compound; space group; case; theory; remark; result; measured
PtO(101) surface; P42/mmc; O termination above 2 Pt; r2SCAN; -; isotropic part of the surface stress tensor (positive for tension) 2.7 N/m; -
MgHg2S3; Cm; Imm2 order; LDA; -; atomic volume 23.9 Å³ per atom; -
BaAu4Sn12; Im-3; neutral Sn vacancy, Sn-rich; r2SCAN; -; defect formation energy 1.48 eV; -
CaNiAs; P63/mmc; -; r2SCAN; -; mean combined spin moment of each Ni atom and the polarization it induces 0.22 μB; -
InGa2N3; Imm2; temperature: 300; r2SCAN+rVV10; -; "r2SCAN Boltzmann-transport lattice thermal conductivity κ_l along the best-conducting direction at room temperature 103.56 W/(m K); isotopically pure average lattice thermal conductivity at room temperature (r2SCAN, BTE) 92.60 W/(m K); four-phonon (4ph) share of scattering among the phonons responsible for heat transport at room temperature from the Peierls–Boltzmann equation in r2SCAN 4.3 %; phonon mean free path at 50% cumulative lattice thermal conductivity at room temperature (BTE, r2SCAN) 225.6 nm; phononic thermal conductivity κ_ph parallel to the crystallographic a axis at room temperature from the BTE at the r2SCAN level 103.56 W/(m K); b-axis lattice thermal conductivity at room temperature from the Boltzmann transport equation with r2SCAN 72.99 W/(m K)"; -
Ba2SrCa7Mg2; I4mm; -; HSEsol+SOC; -; atomic volume 43.0 Å³ per atom; -
PbPt2S3; P41212; temperature: 300, mass of: Pb, mass: 137.3; Boltzmann equation in r2SCAN, with Pb's mass set to 137.3; -; "κ_l,avg (300 K, BTE, r2SCAN, mass of one element modified) 2.67 W/(m K); maximum directional κ_L at room temperature from the r2SCAN phonon Boltzmann transport equation with one element's mass modified 3.07 W/(m K); κ_lat along the lowest-conductivity axis (T = 300 K, BTE, r²SCAN, mass of one atomic species changed) 1.88 W/(m K); ratio of κ_ph along the most conductive direction to that along the least conductive at room temperature with one element assigned a different mass (Boltzmann transport, r²SCAN meta-GGA) 1.63; direction-averaged κ_L at room temperature without isotope scattering (r2SCAN phonon BTE, modified atomic mass for one element) 2.74 W/(m K); r²SCAN BTE mode-averaged phonon linewidth normalized by frequency at room temperature with mass substitution on one element 1.05 %"; -
Sr2Mn2O5; Cmmm; -; r2SCAN+U; -; maximum local spin magnetic moment μ_spin within a sphere 3.13 μB; Sr2Mn2O5 (Pbam): ordered moment 3.44 μB (for Mn, at 20 K, by neutron diffraction, on a powder)
Ni(ClO4)2; R-3; -; r2SCAN+rVV10; -; "vibrational Helmholtz energy A_vib at 50 K 94 meV atom⁻¹; vibrational Helmholtz energy A_vib at 100 K 92 meV atom⁻¹; vibrational Helmholtz energy A_vib at 200 K 83 meV atom⁻¹; vibrational Helmholtz energy A_vib at 298 K 69 meV atom⁻¹; vibrational Helmholtz energy A_vib at 600 K -8 meV atom⁻¹; vibrational Helmholtz energy A_vib at 1000 K -159 meV atom⁻¹"; -
BaSr2O3; Immm; N incorporated on the O sublattice, site 4j at 0.5 0 0.18; r2SCAN with HSE06 band edges; -; "number of singly occupied orbitals in the +1 charge state 2; number of singly occupied orbitals in the 0 charge state 1; number of singly occupied orbitals in the -1 charge state 0.00"; -
o-Zr3N4(201) surface; -; -; r2SCAN; may be polar; surface formation energy 1.92 J m-2; -
C2H10N2O6P2Zn2; P21/c; -; r2SCAN+rVV10; -; "elastic constant C11 41.2 GPa; elastic constant C12 39.1 GPa; elastic constant C13 28.6 GPa; elastic constant C22 90.3 GPa; elastic constant C23 30.1 GPa; elastic constant C33 42.1 GPa"; -